Calculated properties

r²SCAN+rVV10 gives cubic LiCl(100) covered by tetragonal AlInAs₂(001) [zincblende (100)] a work of separation of 0.26 J/m², a shortest distance across of 3.00 Å and an interface dipole of 0.56 eV.

r2SCAN predicts that RhTi₆N₄ (space group No. 63) has a theoretical band gap of 0.00 eV.

r²SCAN shifted to the HSE06 gap gives PrCd₃P₃ (space group No. 194) (remark: 4f levels left out) a theoretical onset above band gap of 0.67 eV, an onset of direct absorption at 10 per μm of 2.19 eV, a direct absorption at 589 nm of 7.7 per μm and an efficiency of an ideal solar cell 0.5 μm thick by direct absorption of 15.5 %.

r²SCAN+rVV10 gives CuAsS₂ (space group No. 62) a shear modulus of 30.8 GPa, a Young's modulus of 75.5 GPa, a Poisson ratio of 0.23, a density of 4.45 g/cm³, a hydrostatic bulk modulus of 44.0 GPa and a universal anisotropy index of 0.57.

r2SCAN predicts that La₃Sc₂Mg₃ (space group No. 71) has a states at the Fermi level per eV per atom of its element (La 5d) of 1.43, a states at the Fermi level per eV per atom of its element (La 4f) of 0.14 and a states at the Fermi level per eV per atom of its element (Sc 3d) of 1.17.

HSE06 gives the TaCu₂Al (110) surface (space group No. 123) (10.1 Å thick) a work function of 4.41 eV.

r2SCAN gives CsTa₁₆C₈P₄Se₈ (space group No. 187) a formation energy of -0.92 eV per atom.

r²SCAN+SOC gives C₂H₅N₃O₄S₂ (space group No. 19) a valence spin splitting of 0.00 meV and a conduction spin splitting of 0.00 meV.

r²SCAN with HSE06 band edges gives a Ge self-interstitial in Ge a transition level above valence band (+2/0) of 0.25 eV and a transition level below conduction band (+2/0) of 0.52 eV.

PBEsol predicts that MgScAlTe4 (space group I-4) (+1% uniaxial strain along [110]) has a volume of 33.4 Å³ per atom.

r2SCAN predicts that the (100) surface of Ti12Sn3O28(CO4) (space group C2) (remark: perhaps lowered by a distortion) has a surface energy of 1.26 J/m².

HSE06+SOC gives the CdSe/Mg₀.₁₈₇₅Cd₀.₈₁₂₅Se heterojunction (substrate: ZnTe(001)) an electron barrier from the first layer into the second of 0.209 eV, a hole barrier from the first layer into the second of 0.150 eV, a theoretical first layer's gap of 1.38 eV and a theoretical second layer's gap of 1.74 eV.

rVV10 gives C₅FeO₅ (space group No. 15) (at 1.5 GPa) a volume of 13.8 Å³ per atom. As measured, C5FeO5 (C2/c) at ambient pressure has a volume of 16.01 Å³/atom (diffraction).

r2SCAN gives SnAs₂O₇ (space group No. 5) a volume of 13.3 Å³ per atom.

r2SCAN predicts that Ba2PtAuIn4 (space group Amm2) has an electrons per atom (filled shells, In 5s) of 1.4, a band centre from the Fermi level (filled shells, In 5s) of -5.35 eV, an electrons per atom (filled shells, In 5p) of 2.4 and a band centre from the Fermi level (filled shells, In 5p) of -2.61 eV.

r2SCAN predicts that the Sr₇Os₄O₁₉ (100) surface (space group No. 12) (terminated by 2 O, with Sr beneath) has a surface energy of 0.67 J/m².

r²SCAN with HSE06 band edges gives a Zr self-interstitial in La₂Zr₂O₇ pyrochlore (remark: further charges may be stable) a unpaired electrons (charge +4) of 0.00, a unpaired electrons (charge +2) of 2 and a unpaired electrons (charge -2) of 0.00.

r²SCAN+U gives Mg3VO4 (space group Pm-3m) an elastic constant (C11) of 344 GPa, an elastic constant (C12) of 85.5 GPa and an elastic constant (C44) of 127 GPa.

r2SCAN gives YRh₆P₄ (space group No. 187) a density of 8.85 g/cm³.

r2SCAN gives orthorhombic Pr₂SiO₄Te (calculated at 600 K) a lattice thermal conductivity (a) of 1.6 W/(m K), a lattice thermal conductivity (b) of 1.7 W/(m K) and a lattice thermal conductivity (c) of 1.2 W/(m K).

r²SCAN+rVV10 gives Ba₂P₇I (space group No. 11) an electron mass (along b) of 0.63 m_e, an electron mass (at 11° from c) of 1.0 m_e and an electron mass (at 11° from the normal to the bc plane) of 1.4 m_e.

HSE06+D3 predicts that Li₂TeIBr₅ (space group No. 8) (+1% uniaxial strain parallel to [100]) has a lowest optical phonon at the zone centre (negative if imaginary) of 53.95 cm⁻¹.

LMBJ gives Mg₃Cd₂ZnTe₆ (space group No. 156) a theoretical smallest direct gap of 2.064 eV.

r²SCAN+rVV10 gives InSbSe₂ (space group No. 166) (remark: may be too low, without LO-TO splitting) a highest phonon frequency of 174 cm-1.